At the HSE12 level, SrNiAuCd [R3m] shows an average DOS within approximately ±0.2 eV of the Fermi level of 0.368 states/eV per atom and a Fermi-surface average of vF of 7.881 10⁵ m/s.
According to r2SCAN+rVV10, CuHgZn14 [P-6m2] has a total magnetic moment per atom of 0.0 μ_B/atom.
According to r2SCAN, TiCoCu [I4mm] has a heat of formation of -0.2 eV per atom.
At the PET-OMat-S (machine-learned potential) level, LiZrIrSn [F-43m] shows a modulus of rigidity (Hill average) of 71.64 GPa, a modulus of elasticity (Hill average) of 183.1 GPa, a C11 of 199.4 GPa, a C12 of 106.3 GPa, a C44 of 95.67 GPa and a Poisson's ratio (Hill) of 0.278.
According to r2SCAN+rVV10, NpI2Br2 [P2/m] has a convex hull distance ΔE_hull of 78 meV per atom, an atomization energy per atom of 3.49 eV per atom, a mass per unit volume of 5.52 g/cm3 and a ΔHf (incl. SOC) of -1.324 eV per atom.
At the r2SCAN level, CsCuBr2I [I4/mmm] shows a heat of formation of -1.1 eV per atom.
At the r2SCAN+rVV10 level, CuPt3O8 [R-3m] shows a bulk modulus of 85 GPa.
According to r2SCAN, Sc2Zr5O13 [R3] has a NLO coefficient d_powder of 0.26 pm/V, a maximum SHG coefficient d for parallel pump and harmonic polarizations of 0.39 pm/V and a Miller's ratio of 0.005 pm/V.
According to HSE06, AgGa3(BO3)4 [R32] has a computed E_gap of 0.2 eV.
According to r2SCAN, the (110) surface of PrFe4Sb12 [Im-3] (ending in 2 Sb over Fe2Sb2) has a workfunction of 4.6 eV.
At the PBEsol level, TaHfWMo [F-43m] (on the lattice of TaNbWMo) shows a computed E_gap of 0.0 eV.
Measurements on CsHg(NO3)Cl2 (P63/mmc) find a band gap of 3.1 eV. According to GW (G0W0 from r2SCAN), CsHg(NO3)Cl2 [P63/mmc] has a computed E_gap of 6.1 eV.